r2SCAN run on hexagonal CaIn₂P₂ (calcium indium phosphide) in P6₃/mmc (remark: without LO-TO splitting) finished: highest Γ-point phonon frequency = 303 cm-1
r²SCAN+rVV10 run on tetradymite-type Sb2Te2Se in R-3m, (0001) surface, ending in Te over Sb finished: surface energy = 0.16 J m⁻²
r²SCAN+rVV10 run on monoclinic Na₂Ca₂US₆ (sodium calcium uranium sulfide) in C2/m finished: convex hull distance ΔE_hull = 71 meV per atom, cohesive energy of the solid = 4.61 eV/atom, ρ_calc = 3.47 g/cc, formation energy with SOC = -1.799 eV/atom
r2SCAN run on triclinic intermetallic Mg₄GaBi₂ in P1 finished: stiffness matrix element C24 = -3.5 GPa, stiffness matrix element C25 = 2.8 GPa, stiffness matrix element C26 = 4.9 GPa, stiffness matrix element C34 = -2.9 GPa, stiffness matrix element C35 = -0.8 GPa, stiffness matrix element C36 = 6.6 GPa
HSE06+SOC run on WMoSe4 in Cmm2, electrons finished: (PF/τ)_max (300 K) = 19 ×10¹⁰ W/(m K² s), (PF/τ)_max (600 K) = 56 ×10¹⁰ W/(m K² s), (PF/τ)_max (900 K) = 89 ×10¹⁰ W/(m K² s)
r2SCAN run on ScPdAuGa in F-43m finished: 400–700 nm absorption cross section per volume of a sphere in water in the small-particle limit = 26 μm²/μm³, 700–1350 nm absorption cross section per volume of a sphere in water in the small-particle limit = 4.3 μm²/μm³
r2SCAN run on cubic Zn₄P₆N₁₂Te in I-43m finished: bulk elastic modulus = 167 GPa
r2SCAN run on orthorhombic intermetallic Y₂Co₂In in Immm finished: principal component of the electric field gradient at the yttrium site = 3.07 ×10²¹ V/m², EFG asymmetry parameter η at the Y site = 0.42, principal component of the electric field gradient at the cobalt site = -2.23 ×10²¹ V/m², EFG asymmetry parameter η at the Co site = 0.69, modulus of the cobalt nuclear quadrupole coupling e²Qq/h = 22.7 MHz, max. NQR freq. (Co) = 4.61 MHz
r2SCAN run on tetragonal La₂Ir₃ZnSb₄ (lanthanum iridium zinc antimonide) in P-4m2 finished: average imaginary part of the interband relative permittivity (800–2500 nm) = 23
r2SCAN run on orthorhombic Y₃GaC₃ (yttrium gallium carbide) in Pmma (remark: metallic, and in good metals electrons carry most of the heat) finished: bulk-to-shear modulus ratio = 1.62, longitudinal elastic wave velocity (vl) = 5.68 km/s, S-wave velocity VS = 3.31 km/s, Debye-averaged speed of sound = 3.67 km/s, characteristic Debye temperature Θ = 418 K, minimal lattice thermal conductivity (k_min) = 1.0 W/mK
r2SCAN run on orthorhombic TmPtSi (thulium platinum silicide) in Pnma finished: real part of the dielectric constant at a wavelength of 633 nm = 2.4, imaginary part of the dielectric constant at a wavelength of 633 nm = 14
r2SCAN run on tetragonal intermetallic Mg₅PdIn₂ in I4/mmm finished: modulus of the indium nuclear quadrupole coupling e²Qq/h = 26.8 MHz, max. NQR freq. (In) = 4.46 MHz
r2SCAN run on orthorhombic ScZn₂Ge₂ (scandium zinc germanide) in Cmcm finished: electronic density of states at the Fermi level N(EF) = 0.24 per eV per atom
MS-PBEl run on tetragonal intermetallic MgLa₂Sn₉ in P4/mmm, point defect Mg_La⁰, 24-atom supercell, referenced to the pure elements (remark: doubtful: it includes the strain energy of another functional's geometry) finished: formation enthalpy = 2.42 eV
r²SCAN+rVV10 shifted to the HSE06 gap run on triclinic C₄H₈Cl₂N₈Zn in P-1 finished: n∞ = 1.71, high-frequency dielectric constant = 2.91, index of refraction at 589 nm = 1.74, long-wavelength birefringence = 0.294, birefringence value (Δn) at λ = 589 nm = 0.320, Abbe number = 35
r²SCAN+SOC run on rhombohedral Ba₄PtO₆ (barium platinum oxide) in R-3c, conduction electrons finished: (PF/τ)_max (300 K) = 22 ×10¹⁰ W/(m K² s), (PF/τ)_max (600 K) = 26 ×10¹⁰ W/(m K² s), (PF/τ)_max (900 K) = 26 ×10¹⁰ W/(m K² s)
r2SCAN run on Mg2Pd5Zn in Pbam finished: intensity reflection coefficient at 450 nm = 57 %, intensity reflection coefficient at 550 nm = 60 %, intensity reflection coefficient at 633 nm = 64 %, intensity reflection coefficient at 650 nm = 65 %
r2SCAN run on half-Heusler ScPdSb, 300 K finished: lattice thermal conductivity = 13 W/mK, phonon thermal conductivity of the isotopically pure crystal = 14 W/mK, lattice thermal conductivity κL for 100 nm grains = 7.5 W/mK, lattice thermal diffusivity = 7.1 mm²/s, volumetric heat capacity at constant volume = 1.85 MJ/(m³ K), heat-capacity-weighted anharmonic phonon linewidth as a percentage of frequency = 0.47
r²SCAN+U run on triclinic CuMn₅(PO₄)₆ in P1 finished: Cu local moment = -1.05 μ_B
HSE06+D3 run on rhombohedral NaSnAs (sodium tin arsenide) in R3m finished: computed direct gap Eg^dir = 1.46 eV, ρ_calc = 4.61 g/cc [experiment: NaSnAs (P63mc): smallest direct gap 0.76 eV (powder, diffuse reflectance)]
TASK run on tetragonal LiHgAsO₄ in I-4 finished: excess of the minimum direct energy gap over Eg (DFT, TASK functional) = 0.43 eV
r2SCAN run on tetragonal Sc₂HfN₃ (scandium hafnium nitride) in I4/mmm finished: modulus of rigidity = 184 GPa, Young's modulus (Y) = 439 GPa
r²SCAN+U run on orthorhombic K₃PuSi₂O₇ in Cmcm finished: first-neighbor distance r(Si–O) = 1.62 Å, first-neighbor distance r(Pu–O) = 2.36 Å, first-neighbor distance r(K–O) = 2.75 Å
HSE06 run on tetragonal intermetallic HfNb₂Mo in P4/mmm, +1.5% shear deformation between [001] and [100] finished: lowest zone-centre optic mode frequency (negative when imaginary) = 103.8 cm-1
r2SCAN run on interface between Mg₃La and AlN(0001) finished: specific interfacial energy = 1.42 J m⁻²
HSE12s+SOC run on monoclinic intermetallic CaNi₃ZnAl in P2/m finished: density of states N(E) averaged over approximately EF ± 0.2 eV = 0.382 states/eV per atom
r²SCAN+U run on trigonal Sr₃Mn₂HfO₉ (strontium manganese hafnium oxide) in P-3m1 finished: cell volume per atom = 11.8 Å³/atom
HSE06 run on orthorhombic MoNiP (molybdenum nickel phosphide) in Pnma, (010) surface plane, 10.9 Å thick layer finished: density of states N(E) averaged over approximately EF ± 0.2 eV = 0.329 states/eV per atom
r²SCAN+rVV10 run on amorphous C₀.₃₉B₀.₃H₀.₂N₀.₁₁ (ρ = 2.471 g/cm³) (remark: a learned potential made the glass) finished: Young's modulus (Y) = 318.630 GPa, average coordination number = 3.749, average bond length = 1.563 Å, ΔEf = 0.070 eV/atom, hydrostatic pressure P = 10.418 GPa
r2SCAN run on monoclinic Ba₃Zn₆Si₄TeO₂₀ in C2/m, (010) surface plane, terminated by half a layer of O over Si₂O₄, from the bulk band edges finished: surface electron affinity = 3.56 eV
r²SCAN+rVV10 run on tetragonal ZnGa₃Sb₄ (zinc gallium antimonide) in I-42m finished: Zn-3d N(EF) per eV per Zn atom = 0.023, Ga-4s N(EF) per eV per Ga atom = 0.008, Ga-4p N(EF) per eV per Ga atom = 0.13, Sb-5s N(EF) per eV per Sb atom = 0.009, Sb-5p N(EF) per eV per Sb atom = 0.44
r2SCAN run on D024 ZrPt₃ in P6₃/mmc finished: bulk elastic modulus = 241 GPa